Simulation summary

When Ag<sub>6</sub>Zn<sub>2</sub>Al<sub>3</sub> intermetallic (R-3m) is calculated with r²SCAN, the mean Bader effective charge Q<sub>B</sub> of Ag is -0.41 e, the mean Bader effective charge Q<sub>B</sub> of Zn is 0.20 e and the mean Bader effective charge Q<sub>B</sub> of Al is 0.69 e.
When erbium copper silicide (Er<sub>3</sub>Cu<sub>4</sub>Si<sub>4</sub>) (Immm) is calculated with r²SCAN, the principal component of the electric field gradient at the copper site is -2.06 ×10²¹ V/m², the EFG asymmetry (Cu) is 0.63, the Cu NQCC (absolute value) is 10.9 MHz and the highest nuclear quadrupole resonance frequency of copper is 5.82 MHz.
We ran HSE on Eu on In's site in amorphous In2O3 (mean over sites) (remark: this method failed its lab check; a learned potential made the glass; the carrier often lies away from the defect) and found that its (+1/0) CTL above the VBM is 0.58 eV and its (+1/0) CTL below the CBM is 1.54 eV.
We ran r2SCAN+U on Rb<sub>2</sub>NpCl<sub>4</sub>F<sub>2</sub> (C2/m) and found that its principal component of the electric field gradient at the rubidium site is 2.25 ×10²¹ V/m², its EFG asymmetry (Rb) is 0.87, its Rb NQCC (absolute value) is 7.26 MHz, its highest nuclear quadrupole resonance frequency of rubidium is 4.06 MHz, its principal component of the electric field gradient at the chlorine site is 4.82 ×10²¹ V/m² and its EFG asymmetry (Cl) is 0.58.
We ran r2SCAN + SOC on CuInI<sub>2</sub>Br<sub>2</sub> (P1) and found that its Δ<sub>SO</sub> is 0.19 eV, its valence-band spin splitting is 16 meV, its spin-splitting parameter α of the valence band is 0.19 eV Å, its spin-splitting energy ΔE (CB) is 14 meV and its linear spin-splitting coefficient of the conduction band is 0.33 eV Å.
Measurements on LaI (P63/mmc) find a volume of 32.46 Å³/atom (diffraction). When LaI (P63/mmc) is calculated with r2SCAN+rVV10, the mean atomic volume is 33 Å³ per atom.
When Cd<sub>2</sub>BiSbO<sub>6</sub> (R-3) is calculated with GGA-PBEsol, the mean atomic volume is 14 Å³ per atom.
We ran r2SCAN+rVV10 on barium tin phosphide (Ba<sub>4</sub>SnP<sub>4</sub>) (P4<sub>2</sub>/nmc) and found that its hole effective mass in the ab plane is 0.85 m₀ and its effective mass of holes in the c direction is 3.9 m₀.
When the (211) surface of Mg4Rh7As6 (Im-3m) is calculated with r²SCAN, the workfunction is 4.2 eV.
We ran r2SCAN+DMFT on the frontier bands at 600 K, paramagnetic on MoOCl<sub>2</sub> (Immm) and found that its E<sub>g</sub> from paramagnetic frontier-band DMFT is 0.0 eV and its screened local moment along a single axis in paramagnetic frontier-band DMFT is 0.5 μ_B.
We ran HSE on PtZn<sub>3</sub> intermetallic (Pmm2) and found that its polycrystalline transverse sound velocity is 2.146 km s⁻¹ and its Debye characteristic temperature from elastic data is 294.0 K.
We ran r²SCAN on lanthanum nickel phosphide (La<sub>6</sub>Ni<sub>6</sub>P<sub>17</sub>) (I-43m) and found that its vibrational contribution to the free energy at 50 K is 44 meV per atom, its vibrational contribution to the free energy at 100 K is 42 meV per atom, its vibrational contribution to the free energy at 200 K is 28 meV per atom, its vibrational contribution to the free energy at 298 K is 5 meV per atom, its vibrational contribution to the free energy at 600 K is -106 meV per atom and its vibrational contribution to the free energy at 1000 K is -312 meV per atom.